First-principles data

Compound & Space group & Case & Method & Remark & Result & measured \\
\hline
PbTe$_{2}$ & I4/mcm & sheared by +6.75% between the [110] and [001] axes & DFT (r2SCAN) & - & average distance from each atom to its closest neighbor 2.950 Å; smallest first-neighbour distance of lead 3.298 Å; distance from lead to the furthest atom in its first coordination sphere 3.516 Å & - \\
WIn$_{3}$O$_{7}$ & P1 & - & r2SCAN+U shifted to the HSE06 gap & - & theoretical optical absorption onset relative to E$_{g}$ 0.41 eV; photon energy at which the direct absorption coefficient reaches 10 μm⁻¹ 3.56 eV; α at 589 nm (direct transitions only) 2.2 per μm; theoretical maximum power conversion efficiency of a 0.5 μm thick solar cell from direct absorption 20.2 % & - \\
Ga$_{3}$Fe & P4$_{2}$/mnm & - & DFT-PBEsol & - & formation energy -0.27 eV/atom & formation enthalpy -99.2 kJ/mol (powder, 298 K, direct synthesis calorimetry) \\
RhInBr6 & C2 & - & rVV10 & doubtful & direction-averaged hole mass m$_{h}$ (harmonic mean) 1.813 mₑ & - \\
Ta$_{2}$La$_{4}$Na$_{2}$S$_{11}$O & P1 & - & MACE-MPA-0+D3(BJ) (machine-learned potential) & - & B$_{0}$ 61 GPa & - \\
W1.5Fe0.5B & I4/mcm & random alloy & DFT (r2SCAN) & The cell didn't keep the structure that is given, since the atoms of one kind of site moved 0.16 Å together, so its values are those of a distorted form & mean abs. μ$_{spin}$ in Fe spheres 2.48 μ_B & - \\
ZrMgY$_{2}$O$_{6}$ & P2$_{1}$/c & - & DFT (r2SCAN) & - & volume 12.2 Å³/atom & - \\
Cd₄TeSeS₂ & I4̄2m, #121 & missing sulfur atom & hybrid DFT (HSE06) & further charges may be stable & (2+/0) charge transition level above the VBM 1.22 eV; (2+/0) charge transition level below the CBM 0.37 eV & - \\
MgMoF6 & R-3 & In substituting for Mo, 1 in 4 & hybrid DFT (HSE06) & - & M$_{tot}$ per cell 5 μ_B; max. atomic spin moment m$_{s}$ 1.456 μ_B & - \\
RhScLa$_{2}$O$_{6}$ & P2$_{1}$/c & electrons in the conduction band & r2SCAN+SOC & - & Seebeck coefficient α for a doping density of 1e+18/cm³ at 300 K -640 μV/K; Seebeck coefficient α for a doping density of 1e+19/cm³ at 300 K -444 μV/K; Seebeck coefficient α for a doping density of 1e+20/cm³ at 300 K -262 μV/K; Seebeck coefficient α for a doping density of 1e+21/cm³ at 300 K -107 μV/K & - \\
FeMn$_{8}$Ge$_{7}$N$_{16}$ & P-4 & - & DFT (r2SCAN) & - & maximum atomic magnetic moment μ$_{max}$ 3.79 μ_B; spontaneous magnetization 0.13 T; magnitude of the spin polarisation of the Fermi-level density of states 100 %; energetic preference for ferromagnetism over the lowest-lying alternative ordering -354 meV per magnetic atom & - \\
LaAgBiO & P4/nmm & - & DFT (r2SCAN) & - & partial DOS of La 5d states at E$_{F}$ per eV and La atom 0.086; partial DOS of La 4f states at E$_{F}$ per eV and La atom 0.028; partial DOS of Ag 4d states at E$_{F}$ per eV and Ag atom 0.062; partial DOS of Bi 6s states at E$_{F}$ per eV and Bi atom 0.016; partial DOS of Bi 6p states at E$_{F}$ per eV and Bi atom 0.69; partial DOS of O 2p states at E$_{F}$ per eV and O atom 0.016 & - \\